Q: What does HSE give for Mn2O8P2Zn (C2/c)?
A: The theoretical band gap is 4.24 eV.

Task: estimate the HSE result for CuRbTe (P-6m2).
Answer: theoretical band gap 1.48 eV

Task: estimate the r²SCAN result for CCuN2 (R-3m) (-4.5% [0001] uniaxial strain, lateral dimensions fixed).
Answer: theoretical band gap 0.00 eV

Q: What does HSE give for cubic perovskite Br3CsGe?
A: The theoretical band gap is 0.86 eV.

Task: estimate the LDA result for ScF3 (Pm-3m).
Answer: theoretical band gap 6.36 eV

Q: What does HSE give for C18H15Cl2NO3 (P-1)?
A: The theoretical band gap is 3.27 eV.

Q: What does HSE give for C16H17NO3S (P-1)?
A: The theoretical band gap is 3.86 eV.

Q: What does r²SCAN give for InLa2Pt3Si4 (P-4m2)?
A: The theoretical band gap is 0.00 eV.

Q: What does r²SCAN give for chloromenite (Cl6Cu9O14Se4)?
A: The theoretical band gap is 0.58 eV.

Q: What does HSE give for CrNb2Te6 (C2/m)?
A: The theoretical band gap is 0.00 eV.

Q: What does HSE give for As2NaNbO7 (P1)?
A: The theoretical band gap is 4.39 eV.

Task: estimate the HSE result for henmilite (Ca2Cu[B(OH)4]2(OH)4) (P-1).
Answer: theoretical band gap 4.40 eV

Q: What does GGA-PBEsol give for Au2CuS4Sb (I-42m)?
A: The theoretical band gap is 0.00 eV.

Q: What does LAK give for ordered PbSe0.8Te0.2 (R-3m) (at p = 4 GPa)?
A: The theoretical band gap is 0.86 eV.

Task: estimate the r²SCAN result for LaSi (Cmcm).
Answer: theoretical band gap 0.00 eV
When LaSi (Pnma) is measured, the band gap is 0 eV (metallic, no gap).

Task: estimate the B1WC result for AgH4MoNO4 (I-4).
Answer: theoretical band gap 4.36 eV

Q: What does HSE give for the Cl4CsCu2Tl(010) surface (I222) (slab thickness = 4.0 Å)?
A: The theoretical band gap is 4.69 eV.

Task: estimate the LDA result for HfS4Se2Sn2 (Cm) (+2.4% (001) biaxial strain, out-of-plane dimension fixed).
Answer: theoretical band gap 0.22 eV

Task: estimate the HSE result for wurtzite-kesterite Ag2S4SiZn.
Answer: theoretical band gap 2.96 eV
Experimentally, it has an optical gap of 3.28 eV (at an unstated temperature, by diffuse reflectance spectroscopy).

Task: estimate the HSE result for C7H8ClNO6 (P-1).
Answer: theoretical band gap 4.61 eV

Q: What does r2SCAN+U give for CoCrCuO4 (P4122)?
A: The theoretical band gap is 0.24 eV.

Task: estimate the HSE result for SbNO (P32).
Answer: theoretical band gap 2.23 eV

Task: estimate the HSE result for YPd2Zn3 (P6/mmm) (on the lattice of YPd2Al3).
Answer: theoretical band gap 0.00 eV

Task: estimate the LDA result for InLuPd4 (F-43m).
Answer: theoretical band gap 0.00 eV